Simulation summary

Compound  Space group  System  expt.  Theory  Remark  Result
CsGdHgS3  #63  -  -  r2SCAN+rVV10  -  absolute value of eQV_zz/h at the gadolinium nucleus 212 MHz; highest-frequency Gd NQR line 110 MHz
CsBiMgI6  #149  -  -  r2SCAN+rVV10  -  Cs 5p PDOS per atom integrated over occupied states 6.0; centroid of the occupied Cs 5p PDOS (E_VBM = 0) -7.27 eV; Bi 6s PDOS per atom integrated over occupied states 2.0; centroid of the occupied Bi 6s PDOS (E_VBM = 0) -9.85 eV; Bi 6p PDOS per atom integrated over occupied states 2.3; I 5p PDOS per atom integrated over occupied states 5.5
AlGeSe  #166  -  -  HSE  -  calculated band gap Eg 1.38 eV
ZnRhF6 (0001) surface  #148  Zn termination above 3 F, from the bulk band edges  -  HSE  -  E_vac − E_VBM 10.97 eV
MnSeS  #160  -  -  r2SCAN+rVV10  -  modulus of rigidity 20.6 GPa; modulus of elasticity 51.8 GPa; lateral contraction ratio ν 0.26; crystallographic density Dx 4.61 g cm⁻³; B 30.0 GPa; Ranganathan–Ostoja-Starzewski anisotropy index 5.8
YCuSe2  #12  yttrium interstitial  -  HSE  further charges may be stable  E(2+/3+) - E_VBM 0.82 eV; E_CBM - E(2+/3+) 1.15 eV; E(+/2+) - E_VBM 1.38 eV; E_CBM - E(+/2+) 0.59 eV
Mg(IO3)2  #4  electrons as charge carriers  -  r2SCAN + spin-orbit coupling  -  Seebeck coefficient S at T = 300 K and doping concentration 1e+18 cm⁻³ -633 uV/K; Seebeck coefficient S at T = 300 K and doping concentration 1e+19 cm⁻³ -435 uV/K; Seebeck coefficient S at T = 300 K and doping concentration 1e+20 cm⁻³ -242 uV/K; Seebeck coefficient S at T = 300 K and doping concentration 1e+21 cm⁻³ -78 uV/K
Na2BaVSe4  #121  -  -  r2SCAN+rVV10  -  Ba 5d contribution to N(EF) in states per eV per Ba atom 0.062; V 3d contribution to N(EF) in states per eV per V atom 1.03; Se 4p contribution to N(EF) in states per eV per Se atom 0.12
Zr3SiO8  #121  antisite zirconium on the silicon sublattice, at the allowed chemical potentials that minimize its formation energy  -  r2SCAN with HSE06 band edges  further charges may be stable  formation energy (charge 0, Fermi level at VBM) 0.43 eV
L10 PtZn  -  -  volume 14.40 Å³/atom (diffraction)  r²SCAN  -  volume 14.2 Å³/atom
Ca2InBi6  #12  -  -  r2SCAN+rVV10  -  R(450 nm) 62 %; R(550 nm) 65 %; R(633 nm) 66 %; R(650 nm) 66 %
NaAu3HfTe4  #215  -  -  r2SCAN+rVV10  -  Te 5p PDOS per atom integrated over occupied states 4.5; centroid of the occupied Te 5p PDOS (E_VBM = 0) -3.04 eV
RbSb2 (20-1) surface  #12  Sb termination above Sb and Rb  -  r2SCAN+rVV10  -  vertical relaxation of surface antimony (negative towards the centre of the slab) -0.14 Å
WCr4Pt  #216  -  -  r²SCAN  -  B 192 GPa
Sr2SnSe3  #164  -  -  GGA-PBEsol  -  lowest optical-branch frequency at the BZ center (negative for an imaginary mode) 49.66 cm⁻¹; Tr(κL)/3 at 300 K 2.042 W/m-K; lattice contribution to the thermal conductivity normal to the c axis at 300 K 2.020 W/m-K; c-axis lattice thermal conductivity at 300 K 2.086 W/m-K; mean κ_lat of the monoisotopic crystal at T = 300 K 2.061 W/m-K
Nb2FeNiSn2  I-42d  -  -  r2SCAN shifted to the HSE06 gap  -  RI at 589 nm (polarization ⊥ c) 5.69; index of refraction for c-polarized light (589 nm) 6.66
K2AgCoH6  P-3m1  -  -  r2SCAN+rVV10  -  heat of formation -0.21 eV atom⁻¹
La3Rh2Si3  #63  -  -  r²SCAN  -  unscreened Drude plasma frequency ħω_p 2.11 eV; minimum unscreened plasma energy over polarizations 1.70 eV; lowest plasmon energy ħω_pl 14.13 eV; absorptance averaged over the solar spectrum in the opaque limit 50 %; T_vis of a 10 nm film 27 %; width of the photon-energy range with hyperbolic dispersion 0.00 eV
MgGe  #63  -  -  r²SCAN  -  root-mean-square Fermi speed ⟨v_F²⟩^(1/2) 8.72 10⁵ m/s; plasma frequency along the a axis 2.34 eV; unscreened plasma frequency along b 2.18 eV; Drude plasma frequency for E ∥ c 5.82 eV
YTaSi  I4/mmm  -  -  r²SCAN  -  Y 4d PDOS per atom integrated over occupied states 2.1; Y 4d-band center vs. EF (occupied states) -1.81 eV; Ta 5d PDOS per atom integrated over occupied states 4.0; Ta 5d-band center vs. EF (occupied states) -2.00 eV; Si 3p PDOS per atom integrated over occupied states 3.1; Si 3p-band center vs. EF (occupied states) -2.61 eV
wurtzite GaN  P63mc  C on Ga's site next to interstitial N  -  HSE  -  complex binding energy for C_Ga⁺ + N_i²⁺ ⇌ (C_Ga–N_i)³⁺ (positive means attraction) 1.73 eV; complex binding energy for C_Ga⁺ + N_i⁺ ⇌ (C_Ga–N_i)²⁺ (positive means attraction) 1.50 eV; complex binding energy for C_Ga⁺ + N_i⁰ ⇌ (C_Ga–N_i)⁺ (positive means attraction) 2.32 eV; complex binding energy for C_Ga⁺ + N_i⁻ ⇌ (C_Ga–N_i)⁰ (positive means attraction) 3.65 eV
HfPdSi  Pnma  (001) surface  -  r²SCAN  -  work function Φ 4.26 eV
Cu2Te2Se  #12  -  -  AM05  -  mean density of states in a window of roughly ±0.2 eV centred on EF 0.536 states/eV per atom
La2NI3  #12  -  -  HSE  -  calculated lowest direct bandgap 2.40 eV; calculated electronic band gap Eg with SOC included 2.10 eV; calculated minimum direct band gap with spin-orbit coupling 2.15 eV
PuSe2I2  P-1  -  -  r2SCAN+rVV10  -  hole effective mass along a direction 13° from [1−10] 4.5 m₀; hole effective mass along a direction 13° from [10−1] 14 m₀; hole effective mass along a direction 3° from [111] 29 m₀
Sr2Ga7Al  P-4m2  -  -  r²SCAN  -  resistivity × MFP, worst axis 66.7 ×10⁻¹⁶ Ω m²
Ga3Sc4BN8  #156  -  -  HSE  -  calculated lowest direct band-gap energy E_dir 2.959 eV
hexagonal VSi2  -  -  -  MS0  -  mean density of states in a window of roughly ±0.2 eV centred on EF 0.526 states/eV per atom
K2ZnTe2  Ibam  -  -  r2SCAN and r2SCAN+rVV10  -  εs 7.9
TiRuAuSn  #119  -  -  GGA-PBEsol  -  Debye temperature ΘD from the average sound velocity 257.0 K
Sn2Mn3S3Se2  #160  -  -  PET-OMat-S (machine-learned potential)  -  heat of formation -0.36 eV atom⁻¹
C13H22N2O2  #2  -  -  r2SCAN+rVV10  -  mean C Bader volume 7.6 Å^3; mean H Bader volume 6.3 Å^3; mean O Bader volume 17.3 Å^3; mean N Bader volume 13.6 Å^3